Computed values

crystal & space group & system & method & remark & result & measured \\
\hline
hcp Hf & P6$_{3}$/mmc & -1% biaxial strain in the (0001) plane & PBE & - & calculated energy band gap 0.0 eV & unstrained Hf (P63/mmc): band gap 0 eV (a metal, no gap) \\
Tl-doped SnO (10^17.5 cm⁻³) grown at 400 °C with an anion share of 1 & - & - & HSE (33% exact exchange) with charged-cell correction & - & acceptor transition level relative to the VBM 0.0606 eV & - \\
PdCu$_{2}$Sn & P$\bar{6}$m2 & - & PBEsol & without LO-TO splitting & ω$_{max}$(Γ) 282 cm⁻¹ & - \\
ThPd$_{3}$ & Pm$\bar{3}$m & - & PBEsol & - & electrical resistivity at 300 K 23 micro-ohm cm & - \\